DFT results

We ran a Pourbaix diagram (r²SCAN, with tabulated energies of ions and oxides) on GeO (P212121) (pH: 7) and found that its aqueous decomposition free energy ΔG_pbx at 1.23 V and pH 7 is 1.57 eV atom⁻¹, its atomic fraction lost to dissolution or gas evolution at pH 7 and 1.23 V (excluding O and H) is 100 % and its volume ratio of oxygen-containing solid products to the parent phase at pH 7 and 1.23 V is 0.0.